DFT results

[PET-OMat-S+D3(BJ) (machine-learned potential)] delafossite InAgO2 in R-3m, No. 166: volume per atom = 15.0 A^3/atom; vs experimental value: volume = 14.63 Å³/atom (diffraction)